First-principles data

With GGA-PBEsol, we obtain for a sheet of WMoO6 (remark: doubtful) a CBM depth below vacuum of 7.69 eV. Calculations on monoclinic Mn3Fe2IrSi6 (C2/m) with r²SCAN-L yield an electronic DOS in a window of about ±0.4 eV centered on the Fermi energy of 0.637 states/eV per atom. Calculations on P21212 As2SO6(001) on P3121 Te(10-10) with r²SCAN+rVV10 yield a work of separation (WoS) of 0.22 J/m2, a shortest interatomic distance across the interface of 3.15 Å and an interface dipole of -0.06 eV. With r²SCAN, we obtain for trigonal SnGeC (P-3) a formation energy ΔE_cp relative to the most competing phases of 64 meV per atom, a cohesion energy of 4.85 eV/atom and a density of states at the Fermi level of 0.11 per eV per atom. With HSE, we obtain for Au2Sn (Fm-3m) a mean atomic volume of 22.3 A^3/atom. Calculations on RbRhSe2 (R-3m) with r²SCAN yield a distance to the convex hull of 0.0 meV per atom, a cohesion energy of 3.65 eV/atom and a crystallographic density D_x of 5.97 g cm⁻³. Calculations on a (10-2) slab of monoclinic yttrium pyrosilicate (P21/c) with r²SCAN yield an E_vac − E_VBM of 6.32 eV. Calculations on a (112) slab of tetragonal Zr5AlSn2 (I4/mcm) with r²SCAN yield an E_vac − E_F of 3.95 eV. With r²SCAN+U+rVV10, we obtain for orthorhombic Cs3WBr8 (Cmc21) a distance to the convex hull of 96 meV per atom and a crystallographic density D_x of 4.59 g cm⁻³. Calculations on Ca5FeO6 (C2/m) with r²SCAN+U yield an average on-site force constant of Ca of 160 N/m, an average on-site force constant of Fe of 96 N/m and an average on-site force constant of O of 126 N/m. With r²SCAN, we obtain for orthorhombic TiPtSi (Pnma) an arithmetic mean of the Voigt and Reuss shear moduli of 104.6 GPa, a modulus of elasticity (Hill average) of 268.1 GPa, a Poisson's ratio (Voigt–Reuss–Hill average) of 0.281, a polycrystalline P-wave velocity of 5.818 km/s, a transverse acoustic velocity v_T in polycrystalline form of 3.210 km/s and a Debye temperature (elastic) of 434.0 K. With r²SCAN, we obtain for a small electron polaron in cubic Ag3Sn2Si3P6 (I-43m) (remark: no self-trapped carrier was found) a trapping energy of 0.00 eV. With HSE, we obtain for hexagonal Ca6PdBi2 (P-62m) a calculated electronic band gap of 0.00 eV. With HSE, we obtain for InTa(CN2)F4 (I-4m2) an ε_∞ of 2.77, a lowest Γ-point optical vibrational wavenumber of -99 cm^-1 and a highest zone-centre vibrational frequency including the LO shift of 2287 cm^-1. With PET-OMAD-S (machine-learned potential), we obtain for NbIr (P4/mmm) (+0.8% biaxial strain in the (110) plane) a mean atomic volume of 15.6 A^3/atom. Experimentally, unstrained NbIr (P4/mmm) has a volume of 15.68 Å³/atom (diffraction). Calculations on orthorhombic LaAuTeS (Pbcm) with r²SCAN+rVV10 yield a shortest Au–S distance of 2.56 Å, a shortest Au–Te distance of 2.65 Å and a shortest La–S distance of 2.99 Å. With HSE, we obtain for a (110)-oriented film of La4Sc (≈8-Å-thick layer, film plane {100} in the underlying cubic frame, outermost La exchanged for Y) a calculated electronic band gap of 0.00 eV. With r²SCAN, we obtain for Mg2Zr3Au3 (P63/mcm) an average Bader volume per Mg atom of 5.8 Å^3, an average Bader volume per Zr atom of 17.1 Å^3 and an average Bader volume per Au atom of 31.8 Å^3. With r²SCAN+rVV10, we obtain for trigonal ordered HgTe0.2Se0.8 (P3m1) an elastic stiffness constant C11 of 66.1 GPa, an elastic stiffness constant C12 of 45.6 GPa, an elastic stiffness constant C13 of 36.5 GPa, an elastic stiffness constant C33 of 79.8 GPa, an elastic stiffness constant C44 of 9.8 GPa and an elastic stiffness constant C14 of 0.8 GPa. With PET-OMat-S (machine-learned potential), we obtain for orthorhombic ordered LaHf0.5Zr0.5Ge (Immm) a lowest zone-centre optic mode frequency (negative when imaginary) of 73.44 cm^-1. Calculations on Zr_Al in glassy Al2O3 (site-averaged, E_F = E_VBM, chemical potentials referenced to ω-Zr and fcc Al) with r²SCAN (remark: the same calculation in HSE06 failed its lab check; a learned potential made the glass) yield a formation energy in charge state +1 of -2.56 eV, a formation energy in charge state 0 of 1.18 eV and a formation energy in charge state -1 of 5.28 eV. With r²SCAN + SOC, we obtain for orthorhombic KLi2As (Pmmn) an a-axis Seebeck coefficient α_a (undoped, T = 600 K) of 353 uV/K, an a-axis Seebeck coefficient α_a (undoped, T = 900 K) of 253 uV/K, an undoped b-axis Seebeck coefficient at 600 K of -663 uV/K, an undoped b-axis Seebeck coefficient at 900 K of -473 uV/K, an intrinsic S_cc(600 K) of -1094 uV/K and an intrinsic S_cc(900 K) of -772 uV/K. Calculations on orthorhombic NbRu6Al5 (Cmmm) with r²SCAN yield a Drude plasma energy ħΩ_p of 4.52 eV, a Fermi velocity v_F (rms) of 3.95 ×10⁵ m/s, a figure of merit ρ_0λ of 11.0 ×10⁻¹⁶ Ω m², a min. plasma freq. of 4.18 eV, a maximum plasma energy ħω_p of 4.82 eV and a figure of merit ρλ along the optimal transport axis of 10.4 ×10⁻¹⁶ Ω m². With MACE-MPA-0 (machine-learned potential), we obtain for hexagonal ScZn2 (P6/mmm) an arithmetic mean of the Voigt and Reuss shear moduli of 48.51 GPa, a modulus of elasticity (Hill average) of 119.1 GPa, an elastic constant C11 of 164.9 GPa, an elastic constant C12 of 43.61 GPa, an elastic constant C13 of 38.78 GPa and an elastic constant C33 of 102.0 GPa. Calculations on AlRuIrO6 (P-31c) with r²SCAN yield a Drude plasma energy ħΩ_p of 1.70 eV, a Fermi velocity v_F (rms) of 1.70 ×10⁵ m/s, a figure of merit ρ_0λ of 31.6 ×10⁻¹⁶ Ω m², a min. plasma freq. of 1.68 eV, a maximum plasma energy ħω_p of 1.73 eV and a figure of merit ρλ along the optimal transport axis of 30.9 ×10⁻¹⁶ Ω m². Calculations on YNi4In (F-43m) with HSE12 yield an electronic DOS in a window of about ±0.2 eV centered on the Fermi energy of 0.441 states/eV per atom. With r²SCAN, we obtain for rhombohedral Zr8C4N (R-3m) a crystallographic density D_x of 6.39 g cm⁻³, a formation energy ΔE_cp relative to the most competing phases of 24 meV per atom, a cohesion energy of 7.20 eV/atom and a density of states at the Fermi level of 0.28 per eV per atom. With r²SCAN, we obtain for tetragonal HfTe4 (P4/mcc) a heat of formation of -0.58 eV/atom. Calculations on monoclinic Rb2CeAg2S4 (C2/m) with r²SCAN+rVV10 shifted to the HSE06 gap yield a refractive index at 589 nm nearly normal to the ab plane of 2.42, a n_b(589 nm) of 2.83 and a RI at 589 nm (vibration direction 5° from a) of 3.23. With r²SCAN, we obtain for tetragonal Sr2MgGa3Al4 (P-4m2) a Sr 4d contribution to N(E_F) in states per eV per Sr atom of 0.22, a Ga 4s contribution to N(E_F) in states per eV per Ga atom of 0.026, a Ga 4p contribution to N(E_F) in states per eV per Ga atom of 0.17 and an Al 3p contribution to N(E_F) in states per eV per Al atom of 0.19. With r²SCAN+rVV10, we obtain for RbF(100) with a MnSb(10-10) overlayer (remark: this method failed a lab check: work of separation) a work of separation (WoS) of 0.20 J/m2. Calculations on a (001) slab of tetragonal gallium phosphide (P42/mnm) (d_slab = 7.7 Å) with PBEsol+D3 yield a calculated electronic band gap of 1.51 eV. In experiments on bulk GaP (phase not stated), the band gap is 2.24 eV (indirect, approximate).